Calculated properties

Formula & Space group & System & measured & Functional & Remark & Result \\
\hline
TiMnIr2Co2Al2 & P-4m2 & neutral Co-on-Ti antisite, 32-atom cell & - & DFT-PBEsol & - & near-Fermi-level density of states (DOS, window half-width ≈ 0.4 eV) 0.463 states/eV per atom; electron spin polarization in an energy window around E$_{F}$ 31.81 %; net magnetic moment of the simulation cell (spin only) 22.05 Bohr magnetons; largest local spin magnetic moment μ$_{spin}$ 3.102 Bohr magnetons \\
TiSeS & Imma & - & - & DFT-r2SCAN & - & net spin moment 0.00 μB/atom \\
KSr$_{3}$PtO$_{6}$ & R$\bar{3}$c & - & - & DFT-r2SCAN & - & distance between the nearest platinum and oxygen atoms 2.02 Å; distance between the nearest potassium and oxygen atoms 2.57 Å; distance between the nearest strontium and oxygen atoms 2.57 Å \\
MgHgSe$_{2}$ & R3m & n-type carriers & - & HSE06 + spin-orbit coupling & - & thermopower S with 1e+18 carriers/cm³ at 300 K -207 μV K⁻¹; thermopower S with 1e+19 carriers/cm³ at 300 K -69 μV K⁻¹ \\
YMoN$_{3}$ & Pmc2$_{1}$ & - & - & DFT-r2SCAN & - & hole effective mass along the c axis 0.84 mₑ; m$_{h}$* (∥ b) 1.1 mₑ; a-axis hole effective mass 2.3 mₑ \\
BeZn$_{2}$Se$_{3}$ & P3m1 & at 1 gigapascals & BeZn2Se3 (alloy, F-43m) at ambient pressure: highest zone-centre phonon = 466 cm⁻¹ (Raman backscattering) & DFT-HSE06 & without LO-TO splitting & highest Γ-point phonon frequency 535 cm-1 \\
Sr$_{2}$AgWO$_{6}$ & C2/m & - & - & DFT-r2SCAN & - & Pugh's ratio B/G 3.05; v$_{l}$ 4.87 km/s; transverse sound velocity 2.32 km/s; mean sound velocity v$_{m}$ 2.61 km/s; Debye temperature θ$_{D}$ 324 K; minimal lattice thermal conductivity (k$_{min}$) 0.92 W/m·K \\
ZnPt$_{3}$O$_{6}$ & Cmmm & missing Pt atom (VPt), 2b (0.5, 0, 0), μ$_{i}$ set by the competing phases the host would decompose into & - & r2SCAN with HSE06 band edges & further charges may be stable & formation energy with the Fermi level at midgap 1.30 eV \\
Pd$_{15}$PtCu$_{4}$ & P4/mmm & - & - & DFT-r2SCAN & - & absolute value of the spin moment μ$_{S}$ at the Pd site (SOC included) 0.02 Bohr magnetons; absolute value of the spin moment μ$_{S}$ at the Pt site (SOC included) 0.07 Bohr magnetons; total spin moment (SOC included) 0.41 μB per formula unit \\
TiSnS$_{3}$(100) surface & Pnma & terminated by Sn over S, S, Ti and S, from the bulk band edges & - & r2SCAN+rVV10 & - & surface electron affinity (EA) 4.40 eV \\
Cs$_{2}$CeS$_{2}$Br$_{2}$ & I4/mmm & - & - & r2SCAN+rVV10 & - & V/N 36.5 Å³/atom \\
Ho2MgTiO6 & P21/c & - & - & DD-r2SCANH & 4f levels left out & calculated electronic band gap 5.82 eV \\
RbKV$_{2}$Cl$_{8}$ & R$\bar{3}$ & - & - & r2SCAN+U+rVV10 & - & hole effective mass in the ab plane 17 mₑ; hole effective mass along the c axis 10 mₑ \\
Ta$_{4}$Nb$_{4}$Ru & I4/mmm & - & - & PBEsol + spin-orbit coupling & - & maximum phonon energy 29 meV \\
La$_{4}$RuAu & C2/c & - & - & PET-OMAD-S (machine-learned potential) & - & bulk modulus B$_{0}$ 40 GPa \\
HfPd$_{2}$ & Cmcm & - & - & DFT-r2SCAN & - & Fermi-level density of states 0.42 per eV per atom \\
FePdS$_{2}$ & P$\bar{6}$m2 & at 8 gigapascals & - & DFT-PBEsol & doubtful & net spin moment 0.13 μB/atom \\
Fe$_{2}$VO$_{4}$F & I4$_{1}$/amd & - & - & r2SCAN+U & - & formation energy from the elements -2.12 eV atom⁻¹ \\
MnZrSe$_{3}$ & C2/m & - & - & r2SCAN + spin-orbit coupling & - & magnetocrystalline anisotropy constant 0.13 MJ/m³; MAE 0.098 meV per magnetic atom \\
Fm-3m CaO(100) on P21/c HfO2(10-1), fit 2 & - & - & - & r2SCAN+rVV10 & - & ideal work of separation 1.51 J m⁻²; closest atomic contact across the interface 2.08 Å; potential step due to the interface dipole -2.05 eV \\
Mg$_{3}$CuO$_{4}$ & R$\bar{3}$m & - & - & DFT-PBEsol & - & net spin moment 0.12 μB/atom \\
K3AlP2 & P-1 & - & - & r2SCAN+rVV10 shifted to the HSE06 gap & - & calculated absorption onset relative to the band gap 0.41 eV; photon energy at which the direct absorption coefficient reaches 10 μm⁻¹ 2.85 eV; direct absorption coefficient at 589 nm 2.6 per μm; ideal solar conversion efficiency of a 0.5 micron thick PV cell without phonon-assisted absorption 20.4 % \\
Cu2FeO4 & Imma & - & - & r2SCAN+U & - & net spin moment 0.00 μB/atom \\
Hf$_{2}$Al$_{2}$C & R$\bar{3}$m & - & - & DFT-HSE06 & without LO-TO splitting & highest Γ-point phonon frequency 632 cm-1 \\
Ag2Au8Si & Imm2 & - & - & DFT-r2SCAN & - & distance between the nearest gold and silicon atoms 2.43 Å; Au–Au nearest-neighbor distance 2.83 Å; distance between the nearest silver and gold atoms 2.89 Å \\
YNiRhGa$_{2}$ & I$\bar{4}$m2 & - & - & DFT-r2SCAN & - & average Bader volume per Y atom 15.7 Å³; average Bader volume per Ni atom 15.1 Å³; average Bader volume per Rh atom 20.3 Å³; average Bader volume per Ga atom 16.6 Å³ \\
CsYCdI$_{6}$ & P312 & - & - & r2SCAN+rVV10 & - & calculated electronic band gap 2.96 eV \\
Ti2RuRh9 & P4/mmm & - & - & DFT-r2SCAN & - & real permittivity ε′ at 633 nm -13; imaginary permittivity ε″ at 633 nm 46 \\
Ca$_{2}$Pt$_{2}$Ge(11$\bar{1}$) surface & C2/c & terminated by CaGe over Pt & - & DFT-r2SCAN & - & out-of-plane displacement of outer calcium atoms (positive away from the slab centre) -0.06 Å; out-of-plane displacement of outer germanium atoms (positive away from the slab centre) -0.08 Å \\
alpha-pentatantalum trisilicide & I4/mcm & - & - & DFT-r2SCAN & - & plasma energy 3.94 eV; rms electron group velocity at E$_{F}$ 5.34 ×10⁵ m/s; resistivity–mean free path product (ρλ) 17.7 ×10⁻¹⁶ Ω m²; minimum plasma frequency 3.90 eV; largest principal value of ω$_{p}$ 4.02 eV; ρ$_{0λ}$ along the best axis 16.9 ×10⁻¹⁶ Ω m² \\
MgMnPd14 & P4/mmm & - & - & DFT-r2SCAN & - & magnetic moment at the Mn site 4.19 Bohr magnetons \\
PtAu$_{6}$In & Amm2 & - & - & DFT-r2SCAN & - & density of states at the Fermi energy including spin-orbit interaction 0.34 per eV per atom \\